Table 3. Electron affinity of some elements
Element	EA (kJ/mol)
Pd	54
Ag	126
Cd	unbound
In	37